Computed values

crystal & symmetry & case & functional & remark & result & measured \\
\hline
ZnInGeAs3 & Cm & - & r2SCAN + SOC & The undoped crystal's own electrons and holes change the coefficient by 10 μV/K or more up to 10¹⁹ per cm³ at 300 K, up to 10¹⁹ at 600 K and up to 10²⁰ at 900 K, and the second set's often at heavier doping and lower temperature too. Those values, of which some even have their sign reversed, hang on the gap, and on giving electrons and holes the same relaxation time. r2SCAN usually makes a gap too narrow. HSE06 gives these bands a gap of 0.25 eV & undoped thermopower S at 300 K with relaxation time inversely proportional to the DOS -75 uV/K; undoped thermopower S at 600 K with relaxation time inversely proportional to the DOS -41 uV/K; undoped thermopower S at 900 K with relaxation time inversely proportional to the DOS -38 uV/K & - \\
HfSb & P213 & - & HSE06 & - & density of states within about 0.4 eV of the Fermi energy 0.343 states/eV per atom & - \\
Al0.75Sc0.25B2 & P6/mmm & random alloy & r²SCAN & - & heat of formation -0.26 eV/atom & - \\
TbN & Fm-3m & - & revPBE+D3 & - & heat of formation -1.76 eV/atom & formation enthalpy = -350 kJ/mol (powder, 298 K, oxide melt solution calorimetry) \\
monoclinic Sr3BrCl5 & C2/m & - & r2SCAN+rVV10 & - & EFG tensor eigenvalue Vzz for Br -6.37 ×10²¹ V/m²; quadrupole asymmetry parameter for bromine 0.40; Br quadrupolar coupling constant CQ (absolute value) 47.5 MHz; highest Br NQR frequency 24.4 MHz & - \\
orthorhombic GdAu & Cmcm & - & r²SCAN & - & real dielectric function ε1(633 nm) -7.9; ε2 at 633 nm 14 & - \\
trigonal CaRh2P2 & P-3m1 & - & r²SCAN & - & EFG tensor eigenvalue Vzz for Ca -0.28 ×10²¹ V/m²; quadrupole asymmetry parameter for calcium 0.00; Ca quadrupolar coupling constant CQ (absolute value) 0.280 MHz; highest Ca NQR frequency 0.060 MHz; EFG tensor eigenvalue Vzz for Rh 1.59 ×10²¹ V/m²; quadrupole asymmetry parameter for rhodium 0.00 & - \\
monoclinic lithium boronitride (Li3BN2) & P21/c & native N interstitial, in the growth environment that most promotes this defect & r2SCAN with HSE06 band edges & - & defect formation energy ΔHD,q (q = +1, EF = EV) 3.25 eV; defect formation energy ΔHD,q (q = 0, EF = EV) 3.93 eV; defect formation energy ΔHD,q (q = -1, EF = EV) 6.21 eV; defect formation energy ΔHD,q (q = -2, EF = EV) 9.16 eV; defect formation energy ΔHD,q (q = -3, EF = EV) 12.49 eV & - \\
hexagonal Y2Pt3Cu & P63/mmc & - & r²SCAN & - & Y-4d N(EF) per eV per Y atom 0.46; Pt-5d N(EF) per eV per Pt atom 0.15; Cu-3d N(EF) per eV per Cu atom 0.12 & - \\
tetragonal Cd2TeSe & I-42d & Te vacancy defect & HSE06 & further charges may be stable & ε(2+/0) − Ev 1.12 eV; Ec − ε(2+/0) 0.35 eV & - \\
monoclinic K2AuTeO6 & C2/m & - & HSE06 & - & calculated Eg (one spin channel) 3.64 eV & - \\
tetragonal CaNiO2 & P4/mmm & - & PBEsol+DMFT & - & largest persistent d-electron local moment in the paramagnet 1.914 Bohr magnetons; largest instantaneous d-electron local moment 1.938 Bohr magnetons & - \\
tetragonal YRh2GaSi (100) & P4/nmm & thickness t = 8.1 Å & r2SCAN+SOC & - & work function φ 4.06 eV & - \\
rhombohedral Ga4Al3As7 & R3 & neutral antisite Al on the Ga sublattice (site 2 of 2), 42-atom supercell, elemental reference states & r2SCAN+SOC & doubtful: it includes the strain energy of another functional's geometry & energy of formation -0.35 eV & - \\
orthorhombic CaNiAl (010) & Pbcm & thickness t = 3.7 Å & vdW-DF2 & doubtful: it includes the strain energy of another functional's geometry & specific surface energy 0.99 J/m² & - \\
monoclinic Ni5Pt7 & Pm & - & r²SCAN & - & average volume per atom 13.7 Å³/atom & - \\